Computed values

VAsO5 [P4/nmm] was studied in HSE06+D3, where its calculated band gap equals 3.44 eV.

Au2ZnGeTe4 [I-4, #82] (on the lattice of Ag2ZnGeTe4) was studied in r2SCAN, where its calculated band gap equals 0.00 eV.

chalcopyrite InGaP2 [I-42d] was studied in G0W0 with spin-orbit coupling, where its calculated band gap equals 1.99 eV. When InGaP2 (phase not stated) is measured, the band gap is 1.8 eV.

NaAg2HfF8 [P2/m, #10] was studied in HSE06, where its calculated band gap equals 1.17 eV.

Within r2SCAN, CaSnF6 [R-3, #148] is found to have a calculated band gap of 6.70 eV.

Y5PtIn4 [P4/mmm] was studied in r2SCAN, where its calculated band gap equals 0.00 eV.

Within r2SCAN, ordered Mg0.6Hg0.4Se [I-4m2, #119] (+1.5% biaxial strain in the (001) plane, other dimensions held) is found to have a calculated band gap of 0.92 eV.

Na2AgTlBr2Cl4 [P1] was studied in LDA, where its calculated band gap equals 0.39 eV.

Within TASK, PbGe14Si [P3m1, #156] is found to have a calculated band gap of 0.00 eV.

SrZrPd2 [P4/mmm, #123] (-0.5% biaxial strain in the (001) plane) was studied in HSE06, where its calculated band gap equals 0.00 eV.

C2Cl3N [Cmc2_1, #36] (at 3 GPa) was studied in HSE06+D3, where its calculated band gap equals 5.74 eV.

a Pd5Sn(10-10) slab [R32, #155] (6.9 Å film) was studied in HSE06, where its calculated band gap equals 0.00 eV.

ThI2Br2 [C2/m, #12] was studied in HSE06, where its calculated band gap equals 3.66 eV.

MoWS2Se2 [Cm, #8] was studied in SCAN+rVV10, where its calculated band gap equals 1.07 eV. Experiment gives MoWS2Se2 (alloy, P63/mmc) an optical gap of 1.74 eV (nanostructure, UV-Vis absorbance).

Within PBEsol, NaZr2BiTe2 [R-3m, #166] (at 1.5 GPa) is found to have a calculated band gap of 0.00 eV.

Sc4AlN5 [P3m1] was studied in r2SCAN, where its calculated band gap equals 0.00 eV.